{"formula": "hexagonal Nb2AlC(0001) on hexagonal Ba4Ta2O9(0001)", "xc": "r2SCAN+rVV10", "shortest film–substrate distance [Å]": 3.21, "interface dipole barrier [eV]": 1.47}
{"formula": "Al1 Re1 Si1", "sg": "I4mm", "xc": "r2SCAN", "ε∞": 16.64, "lowest optical phonon frequency at Γ [1/cm]": 263, "highest optical phonon frequency for q → 0 including the nonanalytic term [1/cm]": 482}
{"formula": "Ba1 Ca2 Zn1", "sg": "P4/mmm", "xc": "r2SCAN", "V/N [Å^3/atom]": 37.5}
{"formula": "Co1 Cr1 Lu1 Si2", "sg": "P4/nmm", "case": "j: 0.78, double counting: fixed, bands: pbesol, kelvin: 600", "xc": "PBEsol+DMFT at 600 K with J = 0.78 eV and a fixed double counting, paramagnetic", "Eg (DMFT, paramagnetic) [eV]": 0.0, "largest long-lived local moment along one axis in paramagnetic DMFT [μ_B]": 2.60, "largest equal-time local moment along one axis in DMFT [μ_B]": 3.15}
{"formula": "TiGeO4", "sg": "Cmmm", "xc": "HSE06 (on a learned potential's structures, which DFT didn't relax again where its forces were small, with any size correction from that potential's own relaxations, and in HSE06's lattice)", "V_O hopping barrier E_mig for the easiest percolating pathway at the HSE06 level [eV]": 1.34}
{"formula": "Cm3PS2", "sg": "Immm", "xc": "r2SCAN", "bandgap calculated with spin–orbit coupling (SOC) [eV]": 0.00}
{"formula": "Nb1 O10 Ta3", "sg": "Cm", "case": "(001) in-plane biaxial strain of +1.6%", "xc": "vdW-DF-cx", "remark": "doubtful", "electron effective mass m* [mₑ]": 0.41}
{"formula": "Cs1 Sb1 Se4 Sr1", "sg": "P21/m", "xc": "r2SCAN+rVV10", "energy above the hull (EAH) [meV atom⁻¹]": 21, "cohesive energy per atom [eV per atom]": 3.49, "density ρ [g cm⁻³]": 4.51, "E_form (SOC) [eV per atom]": -1.156}
{"formula": "C1 Ga2 Sc6", "sg": "Fm-3m", "xc": "r2SCAN", "number of interstitial electrons per formula unit": 0.72}
{"formula": "C14H14BrNO5", "sg": "P21", "case": "F dopant on an O site, Wyckoff position 2a (0.46, 0.91, 0.18)", "xc": "r2SCAN+rVV10 with HSE06 band edges", "number of unpaired electrons per defect of charge +1": 0.00, "number of unpaired electrons per defect of charge 0": 1, "number of unpaired electrons per defect of charge -1": 0.00}
{"formula": "B3 Ca4 Ho1 O10", "sg": "Cm", "xc": "HSE06", "ε∞": 2.89, "refr. index": 1.70, "birefringence δ": 0.038, "optical reflectivity at photon energies below Eg": 0.067, "αel [Å³ per formula unit]": 20.4}
{"formula": "Ge1 P1 Ru2(210)", "sg": "P21/c", "xc": "r2SCAN", "workfunction [eV]": 4.75}
{"formula": "As3 Cu1 Ge2(11-1)", "sg": "Cc", "xc": "r2SCAN+rVV10", "γ_surf [J m-2]": 0.86}
{"formula": "Ge2 La1 Pd1 Si1", "sg": "I4mm", "xc": "PBEsol", "lowest zone-centre optic mode frequency (negative when imaginary) [1/cm]": 98.83, "basal-plane ρe-ph at room temperature [μΩ·cm]": 12.29, "phonon contribution to the c-axis resistivity at room temperature [μΩ·cm]": 40.08, "electron-phonon coupling strength λ": 0.313, "electron mean free path (EMFP) at room temperature [nm]": 11.79}
{"formula": "hexagonal GeSb4Te7", "sg": "P-3m1", "xc": "HSE06 + SOC", "intrinsic Seebeck coefficient at 600 K [μV K⁻¹]": 50, "intrinsic Seebeck coefficient at 900 K [μV K⁻¹]": 59}
{"formula": "MnP-type chromium phosphide", "sg": "Pnma", "case": "gap: HSE06, wavelength: 193, period: 100, width: 30, height: 150", "xc": "Meep, on r2SCAN", "wire-grid polarisation extinction ratio for 193 nm light [dB]": 26.4, "wire-grid polarizer transmittance at 193 nm [%]": 36}
{"formula": "CsRb3K2F6", "sg": "C2/m", "xc": "r2SCAN", "me* at 18° from the ab-plane normal [mₑ]": 0.49, "effective mass of electrons in the plane perpendicular to that direction [mₑ]": 0.50}
{"formula": "γ-iron oxyhydroxide", "sg": "Cmc21", "xc": "r2SCAN+U+rVV10 and HSE06", "stiffness matrix element C11 [GPa]": 245, "stiffness matrix element C12 [GPa]": 38.3, "stiffness matrix element C13 [GPa]": 81.9, "stiffness matrix element C22 [GPa]": 108, "stiffness matrix element C23 [GPa]": 76.2, "stiffness matrix element C33 [GPa]": 261}
{"formula": "F9 Hg1 K3 Li2", "sg": "P-3m1", "xc": "HSE06", "theoretical electronic band gap [eV]": 1.20}
{"formula": "Cs1 In1 Te2", "sg": "C2/c", "xc": "revTPSS", "V/N [Å^3/atom]": 44.3, "measured": "volume 42.56 Å³/atom (293 K, diffraction)"}
{"formula": "Au2 F6 O2", "sg": "P-1", "xc": "r2SCAN+rVV10", "ΔHf [eV per atom]": -0.94}
{"formula": "Ag1 Sc1 Sn1 Zn1", "sg": "Pmmm", "xc": "r2SCAN", "rigidity modulus [GPa]": 40.4, "modulus of elasticity [GPa]": 104, "negative ratio of transverse to axial strain": 0.29, "density ρ [g cm⁻³]": 7.29, "bulk modulus B [GPa]": 82.2, "elastic anisotropy (universal index)": 0.29}
{"formula": "Im-3m Mo(100) on Fm-3m LiCl(100)", "xc": "r2SCAN+rVV10", "remark": "this method failed a lab check: work of separation", "work of interfacial separation [J m-2]": 0.692}
{"formula": "Mo1 Si3 V2 Zr3", "sg": "Amm2", "xc": "r2SCAN", "ΔHf [eV per atom]": -0.73}